Simulation summary

Ba2BN2F [Pnma], Ba vacancy, site 4c at 0.18 0.25 0.51
functional: r²SCAN with HSE06 band edges
N_unpaired (q = -1): 1
N_unpaired (q = -2): 0.00

BaGa3Mg [I4mm]
functional: PET-OMAD-S (machine-learned potential)
frequency of the lowest Γ-point optical mode (negative values denote imaginary frequencies): 36.76 cm⁻¹

AgCuCdSiTe4 [I-4], Cu vacancy
functional: r²SCAN+rVV10 with HSE06 band edges
(0/-1) thermodynamic transition level above the valence band edge: 0.04 eV
(0/-1) thermodynamic transition level below the conduction band edge: 1.13 eV

IO2F [Cc]
functional: r²SCAN+D3(BJ)
remark: doubtful: it relaxed to a cell whose proportions differ from the given one's by over 8%
mean atomic volume: 15.6 Å³/atom

Y4Cu2AuSb8 [I-42m]
functional: r2SCAN
Sb 5s orbital occupancy per atom: 1.6
band center ε_5s − E_F of occupied Sb states: -9.52 eV
Sb 5p orbital occupancy per atom: 3.6
band center ε_5p − E_F of occupied Sb states: -3.03 eV

BiInSe2 [C2/m], conduction electrons
functional: HSE06+SOC
thermopower at 900 K for a doping level of 1e+18 cm⁻³: 26 uV/K
thermopower at 900 K for a doping level of 1e+19 cm⁻³: 24 uV/K
thermopower at 900 K for a doping level of 1e+20 cm⁻³: -8 uV/K
thermopower at 900 K for a doping level of 1e+21 cm⁻³: -42 uV/K

PdAg3 [I4/mmm]
functional: r2SCAN
⟨ε_2^inter⟩ (800–2500 nm): 7.5

bismuth oxyselenide (101)/BaAgP(0001) stack
functional: r²SCAN+rVV10
W_sep: 0.819 J/m²
shortest nearest-neighbor distance across the interface: 2.48 Å
dipole potential step across the interface: 1.57 eV

CoCr2Se4 [C2/m]
functional: r2SCAN
bulk/shear modulus ratio: 1.62
longitudinal sound velocity: 4.53 km/s
transverse sound velocity: 2.64 km/s
average sound velocity: 2.92 km/s
Debye temp.: 326 K
minimal lattice thermal conductivity (k_min): 0.77 W/m·K

BaCaPtAl [R3m], Ba-site La, 1-in-7 replacement
functional: r2SCAN
D(E) averaged from about 0.4 eV below to about 0.4 eV above E_F: 0.862 states/eV per atom

SrPt2Sb2 [P4/nmm]
functional: r2SCAN
remark: has imaginary modes
most negative phonon frequency: -48 cm⁻¹
maximum phonon frequency: 187 cm⁻¹

ordered In0.5GaAl0.5O3 [C2/c], (0 0 1) face, film 7.8 angstroms in thickness
functional: HISS
surface electron affinity (EA): 4.06 eV

AlTaO4 [I41md]
functional: r2SCAN
ΔH_f: -3.17 eV atom⁻¹

Au5InSi [P4/mmm]
functional: r2SCAN
mean atomic volume: 18.1 Å³/atom

Li3Sr3Nd3Mg17Zn3 [R3m]
functional: r2SCAN
remark: 4f moments left out
total magnetic moment per atom: 0.00 μB per atom

luzonite-type In0.75Ga0.25As [P-43m]
functional: r²SCAN+rVV10
electron effective mass: 0.03 m_0
experimental value: In0.75Ga0.25As (alloy, F-43m): electron mass 0.039 m_e (30 nm, 4.2 K, far-infrared cyclotron resonance)